1. tetragonal Cs₂Ca₂BiSb (space group No. 99): r²SCAN+rVV10 volume per atom 43.5 Å³/atom
2. monoclinic C₉H₅Cl₃N₂O (space group No. 14): r²SCAN+rVV10 volume per atom 12.4 Å³/atom
3. tetragonal BaPd₂Sb₂ (space group No. 139), +1.2% uniaxial strain along [100]: DFT-LDA volume per atom 23.9 Å³/atom
4. monoclinic BaY₂SnSe₆ (space group No. 12): r2SCAN meta-GGA volume per atom 26.8 Å³/atom
5. Y₂.₅Sc₂.₅Ge₃ (space group No. 193), random mixed crystal: r2SCAN meta-GGA volume per atom 22.7 Å³/atom
6. orthorhombic carbon bisulfide (space group No. 60), at 0.5 GPa: CHGNet 0.3.0+D3(BJ) (machine-learned potential) volume per atom 25.8 Å³/atom
7. cubic ScNbMo₂ (space group No. 225): r2SCAN meta-GGA volume per atom 17.2 Å³/atom
8. triclinic Mg₅Se₃S₂ (space group No. 2): r²SCAN+rVV10 volume per atom 19.1 Å³/atom
9. hexagonal lanthanum tribromide (space group No. 194): HSE06 hybrid DFT volume per atom 29.1 Å³/atom; vs experiment: LaBr3 (P63/m): volume 30.98 Å³/atom (diffraction)
10. Fe3Co (space group P4/nmm): r2SCAN meta-GGA volume per atom 11.6 Å³/atom
11. tetragonal Sc₂Pd₉Bi (space group No. 123): r2SCAN meta-GGA volume per atom 16.2 Å³/atom
12. rhombohedral antimony(III) sulfide (space group No. 166): r²SCAN+D4 volume per atom 24.5 Å³/atom; vs experiment: Sb2S3 (Pnma): volume 24.41 Å³/atom (diffraction)
13. tetragonal La₉In₂Ga (space group No. 123): r2SCAN meta-GGA volume per atom 31.9 Å³/atom
14. B8 magnesium telluride, +1.5% biaxial strain in the (0001) plane: PET-MAD-S 1.6 (machine-learned potential) volume per atom 26.9 Å³/atom; vs experiment: unstrained MgTe (P63mc): volume 32.42 Å³/atom (diffraction)
15. hexagonal Zr₂TiZn₆ (space group No. 191): r2SCAN meta-GGA volume per atom 16.4 Å³/atom
16. CsGdCdSe3 (space group Cmcm): RPBE volume per atom 35.8 Å³/atom; vs experiment: volume 31.48 Å³/atom (153 K, diffraction)
17. hexagonal PuPdGa (space group No. 194): r2SCAN meta-GGA volume per atom 20.1 Å³/atom
18. orthorhombic LaBiO₂I₂ (space group No. 51): optB86b-vdW volume per atom 25.4 Å³/atom
19. tetragonal Hf₃ZrN₄ (space group No. 123): mBEEF volume per atom 11.4 Å³/atom
20. hexagonal MgGa₂ (space group No. 191): r2SCAN meta-GGA volume per atom 18.1 Å³/atom; vs experiment: MgGa2 (P63/mmc): volume 19.01 Å³/atom (diffraction)
21. triclinic NbSeO₄ (space group No. 1): r²SCAN+rVV10 volume per atom 15.4 Å³/atom
22. monoclinic BaCa₃Pd (space group No. 8): r2SCAN meta-GGA volume per atom 40.0 Å³/atom
23. cubic CoGaGe (space group No. 216): HSE06 hybrid DFT volume per atom 14.4 Å³/atom
24. orthorhombic Sc₆ZrAl (space group No. 65): r2SCAN meta-GGA volume per atom 23.3 Å³/atom
25. Ba2Pt6SnSi (space group C2/m): r2SCAN meta-GGA volume per atom 22.5 Å³/atom
26. rhombohedral LiCr₂VO₆ (space group No. 146): r²SCAN+U volume per atom 9.6 Å³/atom
27. Ba2GeO4 (space group Pnma): r²SCAN0 volume per atom 16.7 Å³/atom
28. monoclinic Zr₂TiPtSi₄ (space group No. 6): DFT (PBEsol) volume per atom 15.8 Å³/atom
29. L21 VMn₂Si, at 7.5 GPa: r²SCAN+rVV10 volume per atom 10.7 Å³/atom
30. Sn4Ge7Si (space group P3m1), -1% biaxial strain in the (0001) plane: GFN1-xTB (tight binding) volume per atom 26.3 Å³/atom
31. monoclinic Ba₅Co₅O₁₃Cl (space group No. 12): r²SCAN+U volume per atom 14.2 Å³/atom; vs experiment: Ba5Co5O13Cl (P63/mmc): volume 14.33 Å³/atom (diffraction)
32. orthorhombic Ag₅Ni₃ (space group No. 38): r2SCAN meta-GGA volume per atom 14.8 Å³/atom